Calculated properties

With DFT-LDA, we obtain for trigonal GeSb4STe6 in P-3m1 a calculated direct band gap of 0.228 eV.
With HSE06 hybrid DFT, we obtain for trigonal ordered Mg0.5Zn0.5O in P-3m1 (+1% strain along the [0001] axis, no transverse cell relaxation) a calculated direct band gap of 3.639 eV. As measured, Mg0.5Zn0.5O (alloy, P63mc) has a band gap of 4.5 eV (film).
Calculations on monoclinic CdBiSbF8 in Cm with HSE06+D3(BJ) yield a calculated direct band gap of 5.855 eV, a hole eff. mass (directional harmonic avg.) of 2.067 m₀, an isotropic shear modulus μ (Hill approximation) of 17.81 GPa, a Young's modulus E in the Hill approximation of 46.31 GPa and a νH of 0.300.
With HSE06 hybrid DFT, we obtain for cubic Cs2FeCdC6N6 in Fm-3m (at 4 gigapascals) a calculated direct band gap of 6.125 eV.
With HSE06 hybrid DFT, we obtain for tetragonal Ba2Ca2As2O in I4/mmm a calculated direct band gap of 1.144 eV.
Calculations on orthorhombic ZrTiSi2O8 in Immm (using the ZrTiGe2O8 cell parameters) with GLLB-SC yield a calculated direct band gap of 3.296 eV.
Calculations on monoclinic ZnTaVO6 in Cm with M06-SX yield a calculated direct band gap of 4.584 eV.
Calculations on tetragonal Cs2HfClBr5 in I4mm with MS2 yield a calculated direct band gap of 3.617 eV.
With TPSS, we obtain for diamond (C) (+1.2% [111] uniaxial strain) a calculated direct band gap of 5.547 eV. Experimentally, unstrained C (diamond, Fd-3m) has a smallest direct gap of 7.3 eV (Γ25'v to Γ15c).
With HSE06 hybrid DFT, we obtain for monoclinic Rb3KCu2As2 in Pm (using the Rb3KCu2P2 cell parameters) a calculated direct band gap of 1.895 eV.
With HSE06 hybrid DFT, we obtain for Cs2CuAuCl2Br4 in I4/mmm (-1% uniaxial strain along [100]) a calculated direct band gap of 1.318 eV, an elastic strain energy of 0.131 meV/atom and an axial stress under uniaxial loading (tensile positive) of -0.087 GPa.
With DSH, we obtain for triclinic C7H7ClO4 in P-1 (+1.5% equibiaxial strain in (010)) a calculated direct band gap of 5.844 eV.
With optB88-vdW, we obtain for rhombohedral PdZnF6 in R-3 a calculated direct band gap of 1.615 eV.
Calculations on RbTaF6 in Fm-3m with GW (G0W0 from r2SCAN) yield a calculated direct band gap of 11.41 eV.
Calculations on rhombohedral CdTe in R3m with HSE06 hybrid DFT yield a calculated direct band gap of 1.551 eV. In the lab, CdTe (β, F-43m) shows a band gap of 1.44 eV (300 K).
With r2SCAN+SOC, we obtain for trigonal HgZn2S3 in P3m1 a calculated direct band gap of 1.086 eV.
Calculations on LaFClI in R3m (-0.75% biaxial strain in the (0001) plane) with TPSSh yield a calculated direct band gap of 3.902 eV.
Calculations on scheelite-type BaMoO4 in I41/a with HSE06@PBE yield a calculated direct band gap of 5.885 eV. Experimentally, it has an optical gap of 4.3 eV (scheelite, powder, solid-state synthesis at 900 C, crystallite size 154 nm, UV-Vis absorption).
With DFT-LDA, we obtain for tetragonal Al2CO in P-4m2 (+2% equibiaxial strain in (001), other strain components zero) a calculated direct band gap of 1.421 eV.
With HSE06 hybrid DFT, we obtain for monoclinic In2Ga2PSb3 in Cm (at 3 gigapascals) a calculated direct band gap of 0.945 eV.
Calculations on zinc blende ZnS (-2% [001] uniaxial strain) with HSE06 hybrid DFT yield a calculated direct band gap of 3.191 eV. Measurements on unstrained ZnS (zincblende, F-43m) find a band gap of 3.54 eV (300 K, direct).
With HLE16, we obtain for monoclinic Li2MgHfSe4 in P2/m a calculated direct band gap of 1.114 eV.
With HSE06 hybrid DFT, we obtain for Ag2HgGeSe2Te2 in Fmm2 (+1.5% uniaxial strain along [100]) a calculated direct band gap of 0.403 eV, an elastic strain energy of 0.779 meV/atom and an axial stress under uniaxial loading (tensile positive) of 0.586 GPa.
With HISS, we obtain for rhombohedral Cd2Zn3SSe4 in R3m a calculated direct band gap of 2.253 eV.